compound, symmetry, system, theory, remark, result, measured
Fe(110)–corundum-type Al₂O₃(0001) interface, -, -, r2SCAN+rVV10, this method failed a lab check: a work of adhesion's change between two substrates, work of separation 1.67 J/m^2; work of adhesion (capped at twice the metal surface energy) 1.67 J/m^2; wetting angle 114 °, "Fe on Al2O3 (α): work of adhesion = 0.8 J/m² (solid gamma-Fe, hydrogen atmosphere, high temperature, contact angle)"
hexagonal close-packed Os, -, -, rev-vdW-DF2, -, polycrystalline shear modulus G 268 GPa; E_iso 660 GPa; Poisson coefficient ν in the isotropic approximation 0.233; C11 754 GPa; C12 230 GPa; C13 226 GPa, "shear modulus = 275.2 GPa (single crystal, Hill average of measured single-crystal constants), Young's modulus = 675.2 GPa (single crystal, Hill average of measured single-crystal constants), Poisson's ratio = 0.24 (293 K), C11 = 749.5 GPa (single crystal, 300 K), C12 = 229.9 GPa (single crystal, 300 K), C13 = 217.8 GPa (single crystal, 300 K)"
AgOsCl2F6, Cmmm, -, r2SCAN+rVV10, -, energy above the ground-state hull 47 meV/atom; cohesive energy (E_coh) 3.45 eV per atom; crystallographic density D_x 4.20 g/cm3; formation energy with SOC -1.477 eV per atom, -
CaCuF4, I4/mcm, at 300 K, DFT-r2SCAN, -, a-axis κ_ph within one 100 nm crystallite 3.6 W/(m·K); b-axis κ_ph within one 100 nm crystallite 3.6 W/(m·K); c-axis lattice thermal conductivity of a single 100 nm grain 3.7 W/(m·K), -
ZrTa3Pt2Ge4, Cm, +1% uniaxial strain along [001], r2SCAN+SOC, -, DOS within ~0.2 eV of E_F 0.351 states/eV per atom, -
Ag2InGaTe2Se2, C2, electrons, r2SCAN+SOC, "The undoped crystal's own electrons and holes change the coefficient by 10 μV/K or more up to 10¹⁸ per cm³ at 900 K, and the second set's often at heavier doping and lower temperature too. Those values hang on the gap, and on giving electrons and holes the same relaxation time. r2SCAN usually makes a gap too narrow. HSE06 gives these bands a gap of 0.99 eV", peak thermoelectric power factor per relaxation time at 300 K 1.0 ×10¹⁰ W/(m K² s); peak thermoelectric power factor per relaxation time at 600 K 2.9 ×10¹⁰ W/(m K² s); peak thermoelectric power factor per relaxation time at 900 K 5.5 ×10¹⁰ W/(m K² s), -
monoclinic Sm(SO₄)(OH), "P2₁/c, no. 14", T = 300 K, DFT-r2SCAN, -, frequency ω at which the normalized cumulative κ_L of 100 nm grains reaches 50% 63 cm⁻¹; frequency ω at which the normalized cumulative κ_L of 100 nm grains reaches 90% 181 cm⁻¹, -
orthorhombic YCrS₃, "Pnma, no. 62", -, DFT-r2SCAN, -, elastic tensor component C11 102 GPa; elastic tensor component C12 58.1 GPa; elastic tensor component C13 82.4 GPa; elastic tensor component C22 189 GPa; elastic tensor component C23 52.5 GPa; elastic tensor component C33 181 GPa, -
FeNiIr2, I-4m2, -, DFT-r2SCAN, -, elastic tensor component C11 362 GPa; elastic tensor component C12 228 GPa; elastic tensor component C13 207 GPa; elastic tensor component C33 437 GPa; elastic tensor component C44 156 GPa; elastic tensor component C66 156 GPa, -
hexagonal Y₁₀IrAl₃, "P6₃/mmc, no. 194", "(101̄0) surface plane, half a layer of Y termination above Y", DFT-r2SCAN, -, tensile surface stress τ averaged over in-plane directions 1.4 N/m, -
orthorhombic ZnTiN₂, "Pna2₁, no. 33", -, DFT-r2SCAN, -, maximum Pockels coefficient r_max 4.79 pm/V; (n³r)_max 98.9 pm/V; highest n³r normalized by the relative permittivity in the field direction 5.95 pm/V, -
Nb2RuIr9, P4/mmm, "neutral Ru vacancy, 48-atom cell, from the pure elements", r2SCAN+SOC, doubtful: it includes the strain energy of another functional's geometry, E_f 1.07 eV, -
cubic Laves phase YbCo₂, -, -, DFT-r2SCAN, -, phonon free energy at 50 K 25 meV/atom; phonon free energy at 100 K 20 meV/atom; phonon free energy at 200 K -2 meV/atom; phonon free energy at 298 K -36 meV/atom; phonon free energy at 600 K -184 meV/atom; phonon free energy at 1000 K -440 meV/atom, -
cubic Mn₄Ni₃As₄, "P4̄3m, no. 215", -, DFT-r2SCAN, -, bulk modulus B 114 GPa, -
rhombohedral BiMg₂AlO₆, "R3, no. 146", -, DFT-HSE06, -, atomic volume 10.7 Å³ per atom, -
rhombohedral Ca₂Mg₂Zn, "R3̄m, no. 166", -, DFT-r2SCAN, -, orbital-resolved DOS at E_F for Ca 3d (eV⁻¹ per Ca atom) 0.72; orbital-resolved DOS at E_F for Zn 3d (eV⁻¹ per Zn atom) 0.005, -
Sc8RuBi2, Immm, -, DFT-r2SCAN, -, electronic density of states at the Fermi level N(E_F) 0.70 per eV per atom, -
rhombohedral Ca₃Ag₂Ga₇, "R3̄m, no. 166", -, DFT-r2SCAN, -, orbital-resolved DOS at E_F for Ca 3d (eV⁻¹ per Ca atom) 0.35; orbital-resolved DOS at E_F for Ag 4d (eV⁻¹ per Ag atom) 0.045; orbital-resolved DOS at E_F for Ga 4s (eV⁻¹ per Ga atom) 0.063; orbital-resolved DOS at E_F for Ga 4p (eV⁻¹ per Ga atom) 0.32, -
B1 CsH, -, -, PBE0, -, unit cell dimension a 6.397 Å, a = 6.38 Å (NaCl type (B1))
monoclinic KSb, "P2₁/c, no. 14", -, DFT-HSE06, -, calculated band gap 1.23 eV, band gap = 0.9 eV
rhombohedral CaMnIn₄S₈, "R3m, no. 160", -, DFT-HSE06, -, "calculated smallest direct band-gap energy E_g,dir 0.77 eV", -
hexagonal PbS, "P6₃/mmc, no. 194", "(112̄0) surface plane, film thickness 12.2 Å", DFT-PBEsol, -, surface energy σ 0.37 J/m^2, -
rhombohedral Nb₃V₃Ir₂, "R32, no. 155", -, DFT-r2SCAN, -, σ_abs/V for a small spherical nanoparticle in water at λ = 400–700 nm 10 μm²/μm³; σ_abs/V for a small spherical nanoparticle in water at λ = 700–1350 nm 2.8 μm²/μm³, -
SrCo2O4, P21/m, -, r2SCAN+U, -, modulus of rigidity 87.6 GPa; modulus of elasticity in tension 224 GPa; Poisson's ratio 0.28; crystallographic density D_x 5.79 g/cm3; bulk modulus B 168 GPa; universal elastic anisotropy (A_U) 0.81, -